First-principles data

formula, space group, system, method, remark, result, measured
LiBaTeF (102), "P4/nmm, tetragonal", against: InP, r²SCAN+rVV10, -, surface semilocal ionisation energy 4.55 eV; surface semilocal electron affinity 1.51 eV, -
K2Ba3Nb2Re2O13 (010), "Cmcm, orthorhombic", -, DFT-r2SCAN, -, surface energy 0.45 J/m2, -
NaNdO2, I41/amd, -, "PBEsol, with HSE06's band energies", -, "weighted electron mobility, the mobility times the density-of-states mass to the power 3/2 23 cm²/(V s); electron mobility along c, where the crystal is tetragonal, trigonal or hexagonal 81 cm²/(V s)", -
Sc3Pt4Ga4, Immm, -, DFT-r2SCAN, -, volume 17.5 Å³/atom, -
Ca3Mg2Fe(CO3)6, P-1, -, r²SCAN+U, -, "rms displacement at 298 K (Fe, a) 0.080 Å; rms displacement at 298 K (Fe, b) 0.084 Å; rms displacement at 298 K (Fe, c) 0.082 Å; rms displacement at 298 K (C, a) 0.079 Å; rms displacement at 298 K (C, b) 0.084 Å; rms displacement at 298 K (C, c) 0.082 Å", -
Y2ZnFe3, "R-3m, rhombohedral", -, DFT-r2SCAN, doubtful, bulk modulus 78 GPa, -
CaLaPt4, F-43m, -, DFT-r2SCAN, -, mean Bader basin volume (Ca) 12.7 Å³; mean Bader basin volume (La) 19.9 Å³; mean Bader basin volume (Pt) 20.8 Å³, -
Zn3P2S8, "P-4n2, tetragonal", -, optB88-vdW, -, lattice constant a 7.793 Å; lattice constant c 9.209 Å, "a = 7.823, c = 9.053 Å (diffraction)"
B2 ScRu (111), "Pm-3m, cubic", "outermost layer half a layer of Ru, subsurface Sc", DFT-r2SCAN, -, surface energy 2.15 J/m2, -
SrGaSn, "P-6m2, hexagonal", -, DFT-r2SCAN, -, permittivity at 633 nm (ε1) 9.7; permittivity at 633 nm (ε2) 11, -
La5Ga2Sb, "I4/mcm, tetragonal", -, DFT-r2SCAN, -, density 6.41 g/cm³, -
C26H24CoN10O4S4, "P-1, triclinic", -, r²SCAN+rVV10, -, Curie Weiss temperature -0.11 K, -